First-principles data

At the DFT-r2SCAN level, K2TlBi2F10 [No. 14] shows a shear modulus of elasticity of 19 GPa and an elastic modulus of 48 GPa.
According to DFT-r2SCAN, D024 TiNi3 has a shear modulus of elasticity of 108 GPa, an elastic modulus of 277 GPa, a Poisson's ratio of 0.28, a density of 8.17 g cm⁻³, an incompressibility K of 214 GPa and an A^U of 0.11.
At the DFT-r2SCAN level, Sc5Se5S [No. 12] shows a shear modulus of elasticity of 50 GPa and an elastic modulus of 123 GPa.
According to DFT-r2SCAN, Sc4C3 [I-43d] has a shear modulus of elasticity of 70.3 GPa, an elastic modulus of 176 GPa, a Poisson's ratio of 0.25, a density of 3.84 g cm⁻³, an incompressibility K of 118 GPa and an A^U of 0.04. When it is measured, the bulk modulus is 157 GPa.
According to r2SCAN+rVV10, AgCd3InS5 [No. 1] has a shear modulus of elasticity of 15 GPa and an elastic modulus of 41 GPa.
According to r2SCAN+rVV10, C30H30Dy2N2O16 [No. 2] has a shear modulus of elasticity of 10.1 GPa, an elastic modulus of 26.7 GPa, a Poisson's ratio of 0.32, a density of 2.13 g cm⁻³, an incompressibility K of 18.4 GPa and an A^U of 9.4.
At the DFT-r2SCAN level, Ti5TaRu6 [No. 71] shows a shear modulus of elasticity of 120 GPa, an elastic modulus of 309 GPa, a Poisson's ratio of 0.28, a density of 9.71 g cm⁻³, an incompressibility K of 238 GPa and an A^U of 0.33.
According to DFT-r2SCAN, Nb6PtAl [No. 200] has a shear modulus of elasticity of 85.4 GPa, an elastic modulus of 223 GPa, a Poisson's ratio of 0.31, a density of 9.34 g cm⁻³, an incompressibility K of 192 GPa and an A^U of 0.32.
At the r2SCAN+rVV10 level, Cs2ZnSnS4 [No. 15] shows a shear modulus of elasticity of 13 GPa and an elastic modulus of 34 GPa.
At the DFT-r2SCAN level, ScFe4Si2 [No. 58] shows a shear modulus of elasticity of 81 GPa and an elastic modulus of 204 GPa.
At the DFT-r2SCAN level, TaSe4 [No. 124] shows a shear modulus of elasticity of 39 GPa and an elastic modulus of 94 GPa.
At the r2SCAN+rVV10 level, TaWSe4 [No. 187] shows a shear modulus of elasticity of 28.6 GPa, an elastic modulus of 71.7 GPa, a Poisson's ratio of 0.26, a density of 8.76 g cm⁻³, an incompressibility K of 35.2 GPa and an A^U of 6.5. Measurements on W0.50Ta0.50Se2 (alloy, CdCl2 type, R-3m) find a density of 8.999 g/cm³ (powder, X-ray density).
At the DFT-r2SCAN level, MnCrVSe4 [Cm] shows a shear modulus of elasticity of 35.3 GPa, an elastic modulus of 90.8 GPa, a Poisson's ratio of 0.28, a density of 5.55 g cm⁻³, an incompressibility K of 70.1 GPa and an A^U of 0.07.
At the r2SCAN+rVV10 level, ZrVSe4 [No. 12] shows a shear modulus of elasticity of 20.4 GPa, an elastic modulus of 51.2 GPa, a Poisson's ratio of 0.26, a density of 5.49 g cm⁻³, an incompressibility K of 30.1 GPa and an A^U of 2.1.
At the DFT-r2SCAN level, CaNi4P3 [No. 123] shows a shear modulus of elasticity of 74.9 GPa, an elastic modulus of 192 GPa, a Poisson's ratio of 0.28, a density of 5.80 g cm⁻³, an incompressibility K of 145 GPa and an A^U of 0.19.
According to DFT-r2SCAN, Ba2Y2CuPtO8 [No. 62] has a shear modulus of elasticity of 66.3 GPa, an elastic modulus of 170 GPa, a Poisson's ratio of 0.28, a density of 7.19 g cm⁻³, an incompressibility K of 131 GPa and an A^U of 0.14.
At the r2SCAN+rVV10 level, BiSn4Te2Se [No. 10] shows a shear modulus of elasticity of 21.9 GPa, an elastic modulus of 57.5 GPa, a Poisson's ratio of 0.31, a density of 7.04 g cm⁻³, an incompressibility K of 51.1 GPa and an A^U of 2.0.
According to DFT-r2SCAN, Zr3Mn8Al [No. 156] has a shear modulus of elasticity of 66.7 GPa, an elastic modulus of 155 GPa, a Poisson's ratio of 0.17, a density of 6.47 g cm⁻³, an incompressibility K of 77.4 GPa and an A^U of 0.07.
At the r2SCAN+U level, KCrO2 [R-3m] shows a shear modulus of elasticity of 81.0 GPa, an elastic modulus of 201 GPa, a Poisson's ratio of 0.24, a density of 4.25 g cm⁻³, an incompressibility K of 129 GPa and an A^U of 0.56.
At the DFT-r2SCAN level, TiTa4Fe5 [No. 123] shows a shear modulus of elasticity of 86.8 GPa, an elastic modulus of 226 GPa, a Poisson's ratio of 0.30, a density of 12.3 g cm⁻³, an incompressibility K of 191 GPa and an A^U of 0.06.
According to r2SCAN+rVV10, AuSbTe [No. 15] has a shear modulus of elasticity of 25 GPa and an elastic modulus of 62 GPa.
According to DFT-r2SCAN, CaLaRhGe2 [No. 12] has a shear modulus of elasticity of 27.1 GPa, an elastic modulus of 72.0 GPa, a Poisson's ratio of 0.33, a density of 6.10 g cm⁻³, an incompressibility K of 68.0 GPa and an A^U of 1.4.
At the r2SCAN+rVV10 level, rock-salt BaSe [Fm-3m] shows a shear modulus of elasticity of 24 GPa and an elastic modulus of 59 GPa.
According to DFT-r2SCAN, Sc4AsP2Se [No. 10] has a shear modulus of elasticity of 67.8 GPa, an elastic modulus of 165 GPa, a Poisson's ratio of 0.22, a density of 4.20 g cm⁻³, an incompressibility K of 97.1 GPa and an A^U of 0.31.
At the r2SCAN+U level, Cs2Ni(SO4)2·6H2O [P21/c] shows a shear modulus of elasticity of 9.9 GPa, an elastic modulus of 26.5 GPa, a Poisson's ratio of 0.34, a density of 2.90 g cm⁻³, an incompressibility K of 28.0 GPa and an A^U of 0.99.
At the DFT-r2SCAN level, V3B4 [No. 71] shows a shear modulus of elasticity of 249 GPa and an elastic modulus of 583 GPa.
According to DFT-r2SCAN, Ni6Al2B [No. 225] has a shear modulus of elasticity of 65.8 GPa, an elastic modulus of 178 GPa, a Poisson's ratio of 0.35, a density of 7.24 g cm⁻³, an incompressibility K of 205 GPa and an A^U of 0.00.
According to DFT-r2SCAN, La5Ni6In11 [No. 65] has a shear modulus of elasticity of 41.1 GPa, an elastic modulus of 105 GPa, a Poisson's ratio of 0.28, a density of 7.94 g cm⁻³, an incompressibility K of 79.6 GPa and an A^U of 0.03.
According to DFT-r2SCAN, Mg2Rh3Sb2 [No. 160] has a shear modulus of elasticity of 68.4 GPa, an elastic modulus of 175 GPa, a Poisson's ratio of 0.28, a density of 8.23 g cm⁻³, an incompressibility K of 132 GPa and an A^U of 0.02.
At the DFT-r2SCAN level, CaYPt2In4 [Amm2] shows a shear modulus of elasticity of 37.4 GPa, an elastic modulus of 98.2 GPa, a Poisson's ratio of 0.31, a density of 9.10 g cm⁻³, an incompressibility K of 87.6 GPa and an A^U of 1.0.
At the DFT-r2SCAN level, Y7Cu2Te2 [No. 44] shows a shear modulus of elasticity of 32 GPa and an elastic modulus of 82 GPa.
According to DFT-r2SCAN, BaCaPd2Al4 [Amm2] has a shear modulus of elasticity of 31.9 GPa, an elastic modulus of 80.2 GPa, a Poisson's ratio of 0.26, a density of 4.56 g cm⁻³, an incompressibility K of 50.6 GPa and an A^U of 0.90.